DFT results

Q: What does DFT (r2SCAN) give for LiCuSe (space group F-43m)?
A: The density is 5.08 g/cm³, the energy above competing phases is 49 meV/atom and the cohesive energy is 3.41 eV/atom.

Q: What does r²SCAN+rVV10, for the best-conducting or the mean polarisation give for Lu4NH4 (space group P-3m1)?
A: The energy of the lowest plasmon for the best-conducting or the mean polarisation is 13.08 eV.

Task: estimate the DFT (PBE) result for CaHfPd4P4 (space group C2/m) (-1% uniaxial strain along [010]).
Answer: lattice constant a 10.98 Å, lattice constant b 3.971 Å, lattice constant c 8.350 Å, density 7.555 g/cm³, mean distance to the nearest neighbour 2.405 Å and shortest distance from Pd to its first shell of neighbours 2.323 Å

Q: What does HSEsol give for 2H-CuGaO2 (11-20) (space group P63/mmc) (5.9 Å slab)?
A: The theoretical smallest direct gap is 2.230 eV.
In experiments on bulk CuGaO2 (Pna21), the band gap is 1.47 eV (powder, diffuse reflectance absorption edge).